Calculated properties

According to PBEsol+DMFT, FeIr3 (space group I4/mmm) has a γ_el of 25.556 mJ/(mol K²). At the PBEsol+DMFT level, Ni2AgGa (space group I4/mmm) shows a γ_el of 4.472 mJ/(mol K²). At the PBEsol+DMFT level, the (100) face of LaNiAgSi2 (space group P4/nmm) (4.2 Å thin film) shows a γ_el of 6.550 mJ/(mol K²). According to PBEsol+DMFT, the (001) face of Mg2Ni4C (space group I41/amd) (5.6 Å thin film) has a γ_el of 23.758 mJ/(mol K²). According to PBEsol+DMFT, Y4PdAu2Zn (space group R-3m) (-2% uniaxial strain along [11-20]) has a γ_el of 9.408 mJ/(mol K²). According to PBEsol+DMFT, a free-standing 2D crystal of ruthenium(III) iodide (RuI3) (space group P-31m) (2-layer-thick film) has a γ_el of 30.668 mJ/(mol K²). At the PBEsol+DMFT level, nickel monoaluminide (NiAl) (space group Imma) shows a γ_el of 1.276 mJ/(mol K²). According to PBEsol+DMFT, Ta5Ru (space group Cmmm) (under +4.5% shear between [010] and [100]) has a γ_el of 10.542 mJ/(mol K²). At the PBEsol+DMFT level, Ti2FeCo2 (space group Immm) (uniaxial strain ∥ [001]: -2%) shows a γ_el of 33.375 mJ/(mol K²). At the PBEsol+DMFT level, CoNi2Cu3 (space group Pm) shows a γ_el of 73.62 mJ/(mol K²). At the PBEsol+DMFT level, TaFe2Rh (space group I4/mmm) shows a γ_el of 46.96 mJ/(mol K²). At the PBEsol+DMFT level, C54-titanium disilicide (TiSi2) (under biaxial strain of -1.6% in the (100) plane) shows a γ_el of 2.814 mJ/(mol K²). When TiSi2 (Fddd) is measured, the Sommerfeld coefficient is 3.36 mJ/(mol K²) (from 1.6 to 22 K, from the heat capacity, on a single crystal).